Simulation summary

According to revTPSS, Ni4B3 [Pnma] has a volume of 8.1 Å³/atom. Measurements on Ni4B3 (Pnma) find a volume of 8.36 Å³/atom (diffraction).
At the DFT-PBEsol level, YMn₂SnSi [No. 107] (remark: not the ground state) shows a volume of 17.4 Å³/atom.
At the SevenNet-0 (machine-learned potential) level, monoclinic AuAlSe$_2$O$_8$ [C2/m] shows a volume of 15.5 Å³/atom.
At the DFT (r2SCAN) level, rhombohedral ScNi$_9$In$_2$ [R$\bar{3}$m] shows a volume of 13.0 Å³/atom.
According to PET-MAD-S 1.6 (machine-learned potential), trigonal InB$_2$P$_2$Sb [P3m1] has a volume of 18.1 Å³/atom.
At the r²SCAN+rVV10 level, In2Se3 [Cm] (no spin) shows a volume of 26.1 Å³/atom. Experiment gives In2Se3 (R-3m) a volume of 27.85 Å³/atom (diffraction).
According to r²SCAN+rVV10, alpha-KrF2 [I4/mmm] has a volume of 17.6 Å³/atom.
At the DFT (r2SCAN) level, cubic caesium hexafluorosilicate (Cs$_2$SiF$_6$) [Fm$\bar{3}$m] (+2% (111) biaxial strain) shows a volume of 19.8 Å³/atom. Experimentally, unstrained Cs2SiF6 (Fm-3m) has a volume of 19.52 Å³/atom (diffraction).